First-principles data

HSE06 predicts that Li3Cu4CrO8 [C2/m] has a magnitude of the largest Cr magnetic moment within atomic spheres of 2.32 μ_B and a magnitude of the largest Cu magnetic moment within atomic spheres of 0.82 μ_B.

HSE06 gives Ba2NiIr3O12 [C2/m] a magnitude of the largest Ir magnetic moment within atomic spheres of 0.88 μ_B and a magnitude of the largest O magnetic moment within atomic spheres of 0.23 μ_B.

HSE06 gives Cu2NiV3(PO4)6 [P1] a magnitude of the largest Ni magnetic moment within atomic spheres of 1.73 μ_B, a magnitude of the largest Cu magnetic moment within atomic spheres of 0.82 μ_B and a magnitude of the largest V magnetic moment within atomic spheres of 0.80 μ_B.

HSE06 gives LaZnFe2O6 [Pm] a magnitude of the largest Fe magnetic moment within atomic spheres of 3.86 μ_B.

HSE06 gives Li3FeAl2O6 [C2/m] a magnitude of the largest Fe magnetic moment within atomic spheres of 4.03 μ_B and a magnitude of the largest O magnetic moment within atomic spheres of 0.11 μ_B.

HSE06 predicts that Y2MgCoO6 [R-3] has a magnitude of the largest Co magnetic moment within atomic spheres of 0.97 μ_B.

HSE06 gives TlCrO3 [Pnma] a magnitude of the largest Cr magnetic moment within atomic spheres of 2.45 μ_B. When it is measured, the ordered moment is 2.46 μB (for Cr, at 1.5 K, by neutron diffraction, on a polycrystal).

HSE06 predicts that Na2YVF8 [Cmmm] has a magnitude of the largest V magnetic moment within atomic spheres of 1.52 μ_B.

HSE06 gives Ba3UHf2O9 [P-3m1] a magnitude of the largest U magnetic moment within atomic spheres of 1.64 μ_B.

HSE06 predicts that Rb3UI2Cl6 [C2/m] has a magnitude of the largest U magnetic moment within atomic spheres of 1.08 μ_B.

HSE06 predicts that Li6CuF8 [I4/mmm] has a magnitude of the largest Cu magnetic moment within atomic spheres of 0.82 μ_B.

HSE06 predicts that TlBiVBr6 [P-31c] has a magnitude of the largest V magnetic moment within atomic spheres of 2.60 μ_B.

HSE06 predicts that InVF6 [Fm-3m] has a magnitude of the largest V magnetic moment within atomic spheres of 1.55 μ_B.

HSE06 predicts that Ca2NiIrN2 [Pmmm] has a magnitude of the largest Ni magnetic moment within atomic spheres of 0.85 μ_B and a magnitude of the largest N magnetic moment within atomic spheres of 0.27 μ_B.

HSE06 predicts that Li3Ni2Co2O8 [P-1] has a magnitude of the largest Ni magnetic moment within atomic spheres of 1.24 μ_B, a magnitude of the largest Co magnetic moment within atomic spheres of 0.97 μ_B and a magnitude of the largest O magnetic moment within atomic spheres of 0.14 μ_B.

HSE06 gives RaCeBr4 [C2/c] a magnitude of the largest Ce magnetic moment within atomic spheres of 1.04 μ_B.

HSE06 gives Ti2SnTaO8 [Cmmm] a magnitude of the largest Ti magnetic moment within atomic spheres of 0.34 μ_B.